Calculated properties

Pd8Mn2Nb [C2/m] by DFT (r2SCAN) → energy above hull 53 meV/atom, cohesive energy 4.55 eV/atom, states at Fermi level 0.49 per eV per atom, unenhanced Sommerfeld coefficient 12.8 mJ/(mol K²), density 10.58 g/cm³
Sn3NiNa3O8 [R-3m] by r²SCAN+U → energy above hull 139 meV/atom, states at Fermi level 0.08 per eV per atom, unenhanced Sommerfeld coefficient 2.7 mJ/(mol K²), density 5.27 g/cm³, formation energy with spin-orbit coupling -1.728 eV/atom
TaNiO4 [P2/c] by r²SCAN+U → vibrational entropy (50 K) 6.0 J/(mol K), vibrational entropy (100 K) 22.8 J/(mol K), vibrational entropy (200 K) 66.0 J/(mol K), vibrational entropy (298 K) 105.6 J/(mol K), vibrational entropy (600 K) 194.4 J/(mol K), vibrational entropy (1000 K) 267.0 J/(mol K)
AuAgLa2 [Pmn21] by DFT (r2SCAN) → energy above hull 0.0 meV/atom, cohesive energy 4.12 eV/atom, states at Fermi level 0.62 per eV per atom, unenhanced Sommerfeld coefficient 5.84 mJ/(mol K²), density 8.62 g/cm³, formation energy with spin-orbit coupling -0.601 eV/atom
CaCl2 [Fm-3m] by DFT (PBEsol) → lowest optical phonon at the zone centre (negative if imaginary) 159.6 cm⁻¹, mean Grüneisen parameter at 300 K 2.085, heat capacity at constant pressure at 300 K 74.76 J/(mol K), entropy at 298.15 K 105.90 J/(mol K) [lab value: CaCl2 (Pnnm): heat capacity 72.9 J/(mol K) (298.15 K, evaluated compilation), standard entropy 104.6 J/(mol K)]
Pr2Ni7 [R-3m] by DFT (r2SCAN) → energy above hull 0.0 meV/atom, states at Fermi level 0.75 per eV per atom, unenhanced Sommerfeld coefficient 16.02 mJ/(mol K²), density 8.76 g/cm³, net moment without 4f moments 1.63 μB per formula unit
Hg2In2ClF [Pmc21] by r²SCAN+rVV10 → energy above hull 51 meV/atom, cohesive energy 2.42 eV/atom, states at Fermi level 0.08 per eV per atom, unenhanced Sommerfeld coefficient 1.08 mJ/(mol K²), density 7.98 g/cm³, formation energy with spin-orbit coupling -0.913 eV/atom
PaNaRb2Te4 [P2/m] by r²SCAN+rVV10 → isochoric heat capacity (50 K) 117.6 J/(mol K), isochoric heat capacity (100 K) 170.4 J/(mol K), isochoric heat capacity (200 K) 191.2 J/(mol K), isochoric heat capacity (298 K) 196.0 J/(mol K), isochoric heat capacity (600 K) 198.4 J/(mol K), isochoric heat capacity (1000 K) 199.2 J/(mol K)
VB2 [R-3m] by DFT (r2SCAN) → lowest optical phonon at the zone centre (negative if imaginary) 389.0 cm⁻¹, mean linear thermal expansion coefficient at 300 K 4.996 10⁻⁶/K, thermal expansion coefficient across the c axis at 300 K 4.942 10⁻⁶/K, thermal expansion coefficient along the c axis at 300 K 5.102 10⁻⁶/K, mean Grüneisen parameter at 300 K 1.186, heat capacity at constant pressure at 300 K 49.29 J/(mol K) [lab value: VB2 (P6/mmm): linear thermal expansion coefficient 7.6 10⁻⁶/K, linear thermal expansion coefficient 4.7 10⁻⁶/K (in the basal plane, 300 K, high-temperature X-ray powder diffraction), heat capacity 46.98 J/(mol K) (298 K)]
SnNiRe [F-43m] by PBEsol+DMFT → electronic heat capacity coefficient γ 18.819 mJ/(mol K²)
Fe3Si2O8 [P21/c] by r²SCAN, harmonic, at constant volume → harmonic heat capacity at 298 K by r2SCAN 228 J/(mol K)
Ir3Ti5 [P4/mmm] by DFT (r2SCAN) → energy above hull 18 meV/atom, cohesive energy 6.41 eV/atom, states at Fermi level 0.56 per eV per atom, unenhanced Sommerfeld coefficient 10.48 mJ/(mol K²), density 11.18 g/cm³, formation energy with spin-orbit coupling -0.803 eV/atom
Re3CrSc2 [R-3m] by DFT (r2SCAN) → energy above hull 19 meV/atom, cohesive energy 5.96 eV/atom, states at Fermi level 0.48 per eV per atom, unenhanced Sommerfeld coefficient 6.78 mJ/(mol K²), density 11.55 g/cm³, formation energy with spin-orbit coupling -0.259 eV/atom
Al4Cu2Fe [R-3m], (0001)-oriented surface, 19.7 Å film by PBEsol+DMFT → electronic heat capacity coefficient γ 15.421 mJ/(mol K²)
MoHf3Se5Te3 [P3m1] by PBEsol+DMFT → electronic heat capacity coefficient γ 6.55 mJ/(mol K²)
La2GeSe [Pmmn] by r²SCAN+rVV10 → energy above hull 11 meV/atom, cohesive energy 5.48 eV/atom, states at Fermi level 0.15 per eV per atom, unenhanced Sommerfeld coefficient 1.40 mJ/(mol K²), density 6.01 g/cm³